First-principles data

Formula & Space group & Case & Functional & Bulk modulus [GPa] & measured \\
\hline
SrMg2O3 & Immm & - & PET-OMAD-S (machine-learned potential) & 119 & - \\
PtHf₃ & Pm3̄n, no. 223 & on the lattice of Ti3Pt & PBEsol & 345 & - \\
Ta₂SrSb₂O₉ & R32, no. 155 & - & r²SCAN & 29 & - \\
CrMo₂B₂ & P4/mbm, no. 127 & - & r²SCAN & 283 & - \\
Ni₂CaF₆ & P3̄1m, no. 162 & - & r²SCAN & 88 & - \\
GaAlTe₅ & I4̄, no. 82 & - & PBEsol+D3(BJ)-ATM & 32 & - \\
AlZr₂Si₂ & Immm, no. 71 & - & r²SCAN & 140 & - \\
orthorhombic bismuth selenide & Pnma, no. 62 & - & r²SCAN+rVV10 & 31 & Bi2Se3 (R-3m): bulk modulus = 32.9 GPa (powder, equation-of-state fit) \\
LaRhSiP & P4/nmm & - & r²SCAN & 106 & - \\
Mg₄Sr₄SiGe₃ & Pm, no. 6 & - & PET-OMAD-S (machine-learned potential) & 41 & - \\
AuBiOSe & P2₁, no. 4 & - & r²SCAN & 20 & - \\
ZrCoRhSi2 & I-4m2 & - & r²SCAN & 179 & - \\
CoPtSnO6 & P42nm & - & r²SCAN+U & 218 & - \\
Ti₄C₂AsP & P6̄m2, no. 187 & - & r²SCAN & 188 & - \\
Al₂NiSc & Cmcm, no. 63 & - & PBEsol & 114 & - \\
LaIr3 & R-3m & - & r²SCAN & 197 & - \\
glaserite-type tripotassium sodium diselenate & - & - & r²SCAN+rVV10 & 38 & - \\
Pd₃Rb₂S₄ & Fddd, no. 70 & - & r²SCAN+rVV10 & 31 & - \\
AuMoTi₂ & P4/mmm, no. 123 & - & PET-MAD-S 1.6 (machine-learned potential) & 151 & - \\
alpha-rubidium azide & I4/mcm, no. 140 & - & r²SCAN & 21 & bulk modulus = 24 GPa \\
RuBi₂O₅ & P2₁/c, no. 14 & - & r²SCAN & 75 & - \\
Rh7Al & Fm-3m & - & GFN1-xTB (tight binding) & 185 & - \\
Ga₅AgTe₈ & C2, no. 5 & - & r²SCAN+rVV10 & 36 & - \\
CuPd₃ & P6₃/mmc, no. 194 & - & PBEsol & 195 & - \\